Simulation summary

Crystal; Symmetry; Method; Remark; Result; experiment
Ag2Ga2GeO6; #12; r2SCAN; -; "ε∞ 4.11; ε_ion 4.56; refractive index 2.03; n_max − n_min 0.031; sub-bandgap reflectance 0.115; electronic contribution to the polarizability 16.9 Å³ per formula unit"; -
C12H24CaCl2N6O7; C2; r2SCAN and r2SCAN+rVV10; -; "ε∞ 2.55; refractive index 1.60; n_max − n_min 0.115; sub-bandgap reflectance 0.053; electronic contribution to the polarizability 40.1 Å³ per formula unit; maximum polar LO phonon wavenumber 3691 1/cm"; -
SnHPO3; #9; HSE06; -; "ε∞ 3.40; refractive index 1.84; n_max − n_min 0.060; sub-bandgap reflectance 0.088; electronic contribution to the polarizability 8.89 Å³ per formula unit"; -
Sr3YCr2O8; P1; r2SCAN+U and HSE06; -; "ε∞ 4.56; ε_ion 14.1; refractive index 2.13; n_max − n_min 0.170; sub-bandgap reflectance 0.131; electronic contribution to the polarizability 23.3 Å³ per formula unit"; -
CuTaF6; #148; HSE06; -; "ε∞ 2.66; refractive index 1.63; n_max − n_min 0.042; sub-bandgap reflectance 0.058; electronic contribution to the polarizability 9.52 Å³ per formula unit"; -
Ba2Y2O5; #12; r2SCAN; -; "ε∞ 3.91; ε_ion 12.7; refractive index 1.98; n_max − n_min 0.022; sub-bandgap reflectance 0.108; electronic contribution to the polarizability 18.4 Å³ per formula unit"; -
MnCrTi(PO4)3; #161; r2SCAN+U and HSE06; -; "ε∞ 3.22; ε_ion 6.88; refractive index 1.79; n_max − n_min 0.028; sub-bandgap reflectance 0.081; electronic contribution to the polarizability 22.3 Å³ per formula unit"; -
Cd(OH)Cl; #186; HSE06; -; "ε∞ 3.27; refractive index 1.81; n_max − n_min 0.054; sub-bandgap reflectance 0.083; electronic contribution to the polarizability 6.06 Å³ per formula unit"; -
In2GeSe4; #12; r2SCAN and r2SCAN+rVV10; has imaginary modes; "ε∞ 14.3; refractive index 3.78; n_max − n_min 0.575; sub-bandgap reflectance 0.338; electronic contribution to the polarizability 33.9 Å³ per formula unit; maximum polar LO phonon wavenumber 209 1/cm"; -
NiTi2O2(PO4)2; #14; HSE06; -; "ε∞ 3.66; refractive index 1.91; n_max − n_min 0.158; sub-bandgap reflectance 0.098; electronic contribution to the polarizability 19.3 Å³ per formula unit"; -
CH3Cl3Te; #14; r2SCAN and r2SCAN+rVV10; -; "ε∞ 3.51; ε_ion 3.89; refractive index 1.87; n_max − n_min 0.225; sub-bandgap reflectance 0.092; electronic contribution to the polarizability 16.0 Å³ per formula unit"; -
La2CoMnO6; #148; PBEsol+U; -; "ε∞ 8.69; ε_ion 21.3; refractive index 2.95; n_max − n_min 0.056; sub-bandgap reflectance 0.243; electronic contribution to the polarizability 19.9 Å³ per formula unit"; La2CoMnO6 (monoclinic double perovskite, P21/c): electronic permittivity = 3.84 (ceramic, 300 K, infrared reflectivity)